Calculated properties

## La3CuSiSe7 (space group P63)
r2SCAN+rVV10 results
theoretical minimum direct energy gap: 1.95 eV

## Na2O (space group Fm-3m)
HSE06 hybrid DFT results
theoretical VBM–CBM gap: 3.50 eV

## Fr2SeBr6 (space group Fm-3m)
HSE06 hybrid DFT results
theoretical VBM–CBM gap: 2.55 eV

## BiB3O6 (space group Pca21)
r2SCAN meta-GGA results
remark: without LO-TO splitting
ω_max(Γ): 1328 1/cm
expt.: BiB3O6 (C2): highest zone-centre phonon 1484 cm⁻¹ (single crystal, 300 K, polarized infrared reflectivity)

## SrCr2As2 (space group No. 139)
DFT (PBE) results
theoretical density: 5.59 g/cc
formation energy with respect to competing phases: 21 meV/atom
cohesive energy: 3.65 eV per atom
density of states at the Fermi level: 0.53 per eV per atom

## Mo2MnRu4Sn (space group No. 123)
r2SCAN meta-GGA results
shear modulus G: 84 GPa
Young's modulus of elasticity: 224 GPa

## TiNbB (space group No. 156)
DFT (PBE) results
E_form: -0.25 eV per atom

## Cu5Al (space group No. 12)
r2SCAN meta-GGA results
theoretical density: 8.03 g/cc
formation energy with respect to competing phases: 9 meV/atom
cohesive energy: 3.97 eV per atom
density of states at the Fermi level: 0.30 per eV per atom